- Bi₂MgRuO₆ in No. 14: r2SCAN formation energy -1.57 eV/atom
- Ni₈RhIr₂ in No. 12: r2SCAN formation energy 0.01 eV/atom
- Ce₃Tb₅N₈ in No. 166: r2SCAN formation energy -1.84 eV/atom
- MgBeTe₂ in No. 31: r2SCAN+rVV10 formation energy -0.69 eV/atom
- thallium tellurite (Tl₂TeO₃) in No. 14: r2SCAN formation energy -0.99 eV/atom
- VCoRuSi in F-43m: r2SCAN formation energy -0.54 eV/atom
- Sn₂Cd₃S₃Se₂ in No. 160: PET-OMat-S (machine-learned potential) formation energy -0.45 eV/atom
- CaSnTeO6 in P312: HSE06 formation energy -1.85 eV/atom
- Na₂Ba₆Pd in No. 225: optB86b-vdW formation energy -0.13 eV/atom
- GeSc₂Te₄ in No. 119: r2SCAN+SOC (remark: doubtful: it includes the strain energy of another functional's geometry) formation energy -0.93 eV/atom
- rocksalt thorium mononitride in No. 225: B3LYP formation energy -1.62 eV/atom; vs experimental value: formation enthalpy -391.2 kJ/mol (298 K)
- C₆H₆AgLiN₄ in No. 14: r2SCAN+rVV10 formation energy -0.01 eV/atom
- epsilon-FeSi in P213: revPBE formation energy -0.46 eV/atom; vs experimental value: formation enthalpy -78.8 kJ/mol (298.15 K)
- Al₂B₃O₇(OH) in No. 42: r2SCAN formation energy -2.63 eV/atom
- Sr₂ScWO₆ in No. 148: r2SCAN+U formation energy -3.18 eV/atom
- Cu₂Al₂Se₃S in No. 5: r2SCANh formation energy -0.86 eV/atom
- Y₂CS in No. 12: HSE06 formation energy -1.20 eV/atom
- BaPb₂MgCd₄O₈ in No. 139: r2SCAN formation energy -1.47 eV/atom
- post-perovskite calcium ruthenium trioxide: PBEsol formation energy -1.93 eV/atom
- AgIn₆Sn in No. 123: GAM formation energy 0.01 eV/atom
- La2Pd5Zn5 in Pmmm: r2SCAN formation energy -0.67 eV/atom
- MnAuZn4 in P6/mmm: r2SCAN formation energy -0.13 eV/atom
- Sr₂AlS₃ in No. 8: r2SCAN formation energy -1.91 eV/atom
- aluminum antimonide (AlSb): vdW-DF3-opt2 formation energy -0.18 eV/atom; vs experimental value: formation enthalpy -50.4 kJ/mol (298 K)
- CsAs₃O₈ in No. 15: HSE06 formation energy -1.36 eV/atom
- CaVC in No. 62: r2SCAN formation energy -0.04 eV/atom
- orthorhombic BaZn₂As₂: rVV10 formation energy -0.69 eV/atom
- D03 YMg₃ in No. 225: r2SCAN formation energy -0.10 eV/atom
- Fr3AgF4 in Immm: r2SCAN formation energy -2.35 eV/atom
- CaNiF₄ in No. 15: r2SCAN+U formation energy -3.21 eV/atom
- chromium phosphide (CrP) in No. 62: r2SCAN formation energy -0.57 eV/atom; vs experimental value: formation enthalpy -124 kJ/mol (at 298 K, by chemical transport)
- CsSc₈Ge₄N₃ in No. 123: r2SCAN formation energy -1.12 eV/atom